Calculated properties

Crystal & Symmetry & System & Functional & Remark & Result & lab value \\
\hline
TmMg$_{3}$Au$_{2}$ & Pmc2$_{1}$ & - & r2SCAN meta-GGA & - & plasma frequency anisotropy ω$_{p}$,mid/ω$_{p}$,max along the principal axes 0.85; α$_{sol}$ (flat surface) 28 %; visible light transmittance of a film 10 nm thick 24 %; quasi-static Q$_{LSPR}$ (−ε$_{1}$/ε$_{2}$) at 633 nm 0.72; spectral reflectance at 633 nm 69 %; reflectivity difference ΔR between polarisations at λ = 633 nm 10 points & - \\
KCrO$_{2}$ & P6$_{3}$/mmc & - & r²SCAN+U & - & bulk modulus B 128 GPa & - \\
tetragonal NiCr$_{2}$O$_{4}$ & - & - & r²SCAN+U & - & band gap pressure coefficient -7.3 meV/GPa; calculated derivative of the band gap with respect to ln V 1.35 eV; calculated change in the smallest direct energy gap per unit volumetric strain 1.62 eV; d(log moment)/d(log volume) 0.22; modulus of hydrostatic compression 185 GPa & bulk modulus 183 GPa (powder, 300 K, synchrotron XRD in helium-loaded diamond-anvil cell) \\
NaAg$_{2}$TiF$_{7}$ & Cm & - & DFT (PBEsol) & - & crystal density 4.854 g/cm³; mean NN distance 2.039 angstrom; unit-cell edge length a 7.848 angstrom; cell parameter along the b axis 6.863 angstrom; length of lattice vector c 5.329 angstrom; cell angle beta (conventional cell) 90.20 deg & - \\
Pd$_{4}$Sn$_{3}$Si & Pm & - & r2SCAN meta-GGA & - & interband ε$_{2}$ at 0.5 eV 38; interband ε$_{2}$ at 0.75 eV 28; interband ε$_{2}$ at 1 eV 31; interband ε$_{2}$ at 1.25 eV 28; interband ε$_{2}$ at 1.5 eV 25; interband ε$_{2}$ at 2 eV 25 & - \\
Pb4SnSe2Te3 & Imm2 & +1.5% biaxial strain in the (010) plane & DFT (PBEsol) & doubtful: the gap is so narrow that the bands may be inverted & conduction-band effective mass 0.11 m₀ & - \\
ErSi & Cmcm & - & BLYP & - & formation enthalpy -0.66 eV atom⁻¹ & - \\
LiCrPO4 & P21/m & - & r²SCAN+U & - & modulus of rigidity 46 GPa; modulus of elasticity in tension 117 GPa & - \\
TaMnCo & Imma & - & r2SCAN meta-GGA & - & absorption cross section per unit volume of a small sphere in water from 400 to 700 nm 11 μm²/μm³; absorption cross section per unit volume of a small sphere in water from 700 to 1350 nm 3.4 μm²/μm³ & - \\
TiGe$_{2}$O$_{6}$ & C2/c & titanium interstitial & r²SCAN with HSE06 band edges & further charges may be stable & (3+/4+) defect level above the top of the valence band 2.10 eV; (3+/4+) defect level below the bottom of the conduction band 3.03 eV; (2+/3+) defect level above the top of the valence band 3.72 eV; (2+/3+) defect level below the bottom of the conduction band 1.40 eV & - \\
RbHg$_{2}$PaBr$_{6}$ & P2$_{1}$/c & - & r²SCAN+rVV10 & - & electric field gradient V$_{zz}$ at Rb -0.79 ×10²¹ V/m²; (V$_{xx}$ − V$_{yy}$)/V$_{zz}$ at the Rb site 0.25; magnitude of the Rb quadrupole coupling constant 2.54 MHz; highest NQR transition frequency for Rb 1.28 MHz; electric field gradient V$_{zz}$ at Pa 4.90 ×10²¹ V/m²; (V$_{xx}$ − V$_{yy}$)/V$_{zz}$ at the Pa site 0.41 & - \\
Ca3Al2O6 & I4/mmm & O vacancy, site 8g at 0 0.5 0.08 & r²SCAN with HSE06 band edges & - & (+/2+) defect level above the top of the valence band 2.84 eV; (+/2+) defect level below the bottom of the conduction band 1.37 eV; (0/+) defect level above the top of the valence band 3.08 eV; (0/+) defect level below the bottom of the conduction band 1.13 eV; (-/0) defect level above the top of the valence band 3.52 eV; (-/0) defect level below the bottom of the conduction band 0.68 eV & - \\
PbV$_{2}$O$_{6}$ & Pnma & - & r2SCAN meta-GGA & - & band gap pressure coefficient -63.1 meV/GPa; calculated derivative of the band gap with respect to ln V 4.69 eV; calculated change in the smallest direct energy gap per unit volumetric strain 5.22 eV; modulus of hydrostatic compression 74.4 GPa & bulk modulus 86.1 GPa (synchrotron powder X-ray diffraction under pressure in neon) \\
MgTiCu$_{2}$ & Fm$\bar{3}$m & - & TM & - & DOS near E$_{F}$ (about ±0.2 eV) 0.566 states/eV per atom; average v$_{F}$ 3.919 10⁵ m/s & - \\
BiGaAlSe$_{4}$ & P4/nnc & - & r²SCAN+rVV10 & - & electric field gradient V$_{zz}$ at Bi -86.2 ×10²¹ V/m²; (V$_{xx}$ − V$_{yy}$)/V$_{zz}$ at the Bi site 0.00; magnitude of the Bi quadrupole coupling constant 880 MHz; highest NQR transition frequency for Bi 147 MHz; electric field gradient V$_{zz}$ at Ga -1.66 ×10²¹ V/m²; (V$_{xx}$ − V$_{yy}$)/V$_{zz}$ at the Ga site 0.28 & - \\
CdGeN2 & I-42d & C on N's site & r²SCAN with HSE06 band edges & - & no-phonon line energy for hole trapping by the defect in charge state -1 1.48 eV; d$_{FC}$ (hole capture, initial charge state -1) 0.36 eV; mean phonon energy ħω for hole capture at q = -1 53 meV; lower bound on the HR factor for hole capture at charge -1 6.7; classical activation energy for non-radiative capture of a hole by the defect with charge -1 0.90 eV; photoluminescence peak energy for radiative recombination of a valence-band hole with the defect in charge state -1 1.13 eV & - \\